Calculated properties

Co3RhZn4 (P4/mmm), using the RhPt3Zn4 cell parameters; PBEsol+SOC; DOS near EF (about ±0.2 eV): 1.479 states/eV per atom; largest single-site spin moment (m_max): 1.176 μB; highest atom-resolved orbital moment mL in absolute value: 0.149 μB
delta′-NNb, pressure: 1.5 GPa, input prototype: NiAs; r²SCAN; DOS near EF (about ±0.2 eV): 0.283 states/eV per atom; ⟨vF⟩: 4.761 10⁵ m/s; H − H(P63/mmc): -37.14 meV/atom
BaCuSn3 (I4mm); PBEsol; DOS near EF (about ±0.2 eV): 0.270 states/eV per atom; polycrystalline shear modulus in the Voigt-Reuss-Hill approximation: 25.63 GPa; Young's modulus (Voigt–Reuss–Hill average): 66.65 GPa; C11: 80.37 GPa; C12: 52.36 GPa; C13: 36.07 GPa
N5Nb3TaV (P3m1); HSE06; DOS near EF (about ±0.2 eV): 0.031 states/eV per atom
Ti2TaMoRh2 (P4mm); HSE12s; DOS near EF (about ±0.2 eV): 0.676 states/eV per atom
Cu5Ni (Cmmm); LDA; DOS near EF (about ±0.2 eV): 0.373 states/eV per atom
NiZnTe (F-43m); PBEsol; DOS near EF (about ±0.2 eV): 0.292 states/eV per atom; ⟨vF⟩: 5.499 10⁵ m/s; polycrystalline shear modulus in the Voigt-Reuss-Hill approximation: 32.86 GPa; Young's modulus (Voigt–Reuss–Hill average): 89.17 GPa; C11: 141.7 GPa; C12: 85.08 GPa
GeLa2Rh3 (R-3m); vdW-DF3-opt2; DOS near EF (about ±0.2 eV): 0.525 states/eV per atom
Ca2In (Cmcm), at 4.5 GPa; HSE06 (remark: doubtful: the cell's symmetry or starting geometry may have kept it from a lower structure); DOS near EF (about ±0.2 eV): 0.492 states/eV per atom
AgSnZnZr (Pmmm); LDA; DOS near EF (about ±0.2 eV): 0.349 states/eV per atom; ⟨vF⟩: 6.341 10⁵ m/s
Nb5Zr2 (R-3m); AM05; DOS near EF (about ±0.2 eV): 1.698 states/eV per atom
Al4Co5Fe (P4/mmm), under 20 GPa pressure; PBEsol+SOC; DOS near EF (about ±0.2 eV): 0.449 states/eV per atom; largest single-site spin moment (m_max): 2.651 μB; highest atom-resolved orbital moment mL in absolute value: 0.045 μB
GaSi3Sr4 (Pmm2), uniaxially strained by +0.5% along [001]; WC; DOS near EF (about ±0.2 eV): 0.356 states/eV per atom
WCo2Pt (I-4m2), (100) surface, 3.7 Å film; r²SCAN; DOS near EF (about ±0.2 eV): 0.567 states/eV per atom; spin polarization near the Fermi level: 22.12 %; largest single-site spin moment (m_max): 1.944 μB
La3LuBiSb3 (Amm2), +0.75% biaxial strain in the (001) plane; r²SCAN; DOS near EF (about ±0.2 eV): 0.088 states/eV per atom; energy difference ΔE with respect to the unstrained lattice: 1.192 meV/atom; mean in-plane stress (negative in compression): 0.788 GPa
Ag5HfMg4 (P4/mmm); r²SCAN; DOS near EF (about ±0.2 eV): 0.455 states/eV per atom
AlB2-type B2Cr (P6/mmm), +3% isotropic strain within the (0001) plane; BEEF-vdW; DOS near EF (about ±0.2 eV): 0.748 states/eV per atom; ⟨vF⟩: 2.716 10⁵ m/s; spin polarization near the Fermi level: 57.36 %; largest single-site spin moment (m_max): 1.653 μB [lab value: unstrained B2Cr (hexagonal C32 (AlB2-type), P6/mmm): ordered moment 0.5 μB (single crystal, for Cr, neutron scattering)]
FeCoNi2 (P-3m1), (10-10) surface, 8.5 Å film; r²SCAN; DOS near EF (about ±0.2 eV): 0.956 states/eV per atom; spin polarization near the Fermi level: -72.28 %; largest single-site spin moment (m_max): 2.990 μB
CuPPt5 (P4/mmm), uniaxially strained by -1.2% along [100]; LAK; DOS near EF (about ±0.2 eV): 0.697 states/eV per atom
PdRuSc2 (P4/mmm); rMS-RPBEl; DOS near EF (about ±0.2 eV): 0.290 states/eV per atom; ⟨vF⟩: 5.151 10⁵ m/s
Zr4MoN4 (I4/m), +1.5% biaxial strain in the (001) plane; revTPSS; DOS near EF (about ±0.2 eV): 0.277 states/eV per atom
AsBePPb (I2_12_12_1); LDA; DOS near EF (about ±0.2 eV): 0.042 states/eV per atom
Ce5IrLaSe2 (Amm2); HSE06; DOS near EF (about ±0.2 eV): 0.769 states/eV per atom
MgZnSiAl2 (I4mm), +3% uniaxial strain along [110], other dimensions held; LDA (VWN); DOS near EF (about ±0.2 eV): 0.334 states/eV per atom